Calculated properties

Ta2MoCN2 in Pm, No. 6 | MACE-MPA-0 (machine-learned potential) (remark: doubtful: it relaxed to a cell whose proportions differ from the given one's by over 8%; without LO-TO splitting) | highest phonon wavenumber at q = 0 (without LO–TO splitting) 481 cm⁻¹
La2ZnCrO6 in P-1, No. 2 | r2SCAN+U (remark: without LO-TO splitting) | highest phonon wavenumber at q = 0 (without LO–TO splitting) 708 cm⁻¹
LaAuO2 in R-3m, No. 166, +0.5% biaxial strain in the (0001) plane | HSE06 hybrid DFT (remark: without LO-TO splitting) | highest phonon wavenumber at q = 0 (without LO–TO splitting) 640 cm⁻¹
La2PtPdP2 in P-6m2, No. 187, +2% biaxial strain in the (0001) plane | PET-OMat-S (machine-learned potential) (remark: without LO-TO splitting) | highest phonon wavenumber at q = 0 (without LO–TO splitting) 236 cm⁻¹
tungsten(VI) chloride (WCl6) in R-3, No. 148, at 2 GPa | PET-OMAD-S+D3(BJ) (machine-learned potential) (remark: without LO-TO splitting) | highest phonon wavenumber at q = 0 (without LO–TO splitting) 417 cm⁻¹ [experimental value: WCl6 (R-3) at ambient pressure: highest zone-centre phonon 409 cm⁻¹ (powder, 295 K, FT-Raman)]
Ti3VAl2C2 in P3m1, No. 156 | r2SCAN meta-GGA (remark: without LO-TO splitting) | highest phonon wavenumber at q = 0 (without LO–TO splitting) 663 cm⁻¹
LaAlTe2 in Pm, No. 6, -2.4% uniaxial strain along [001] | PET-OMat-S (machine-learned potential) (remark: without LO-TO splitting) | highest phonon wavenumber at q = 0 (without LO–TO splitting) 276 cm⁻¹
TiPdNi2Ge2 in P4mm | DFT (PBEsol) (remark: without LO-TO splitting) | highest phonon wavenumber at q = 0 (without LO–TO splitting) 294 cm⁻¹
Ca3AsIBr2 in P4/mmm, No. 123 | SevenNet-0 (machine-learned potential) (remark: without LO-TO splitting) | highest phonon wavenumber at q = 0 (without LO–TO splitting) 193 cm⁻¹
Na2Ba2B10O17(OH)2 in C2, No. 5 | r2SCAN meta-GGA (remark: without LO-TO splitting) | highest phonon wavenumber at q = 0 (without LO–TO splitting) 3322 cm⁻¹
Bi3InSe6 in R3m, No. 160 | GFN1-xTB (tight binding) (remark: without LO-TO splitting) | highest phonon wavenumber at q = 0 (without LO–TO splitting) 233 cm⁻¹
c-hafnium(IV) oxide | WC (remark: without LO-TO splitting) | highest phonon wavenumber at q = 0 (without LO–TO splitting) 586 cm⁻¹ [experimental value: HfO2 (P21/c): highest zone-centre phonon 773 cm⁻¹ (Raman scattering)]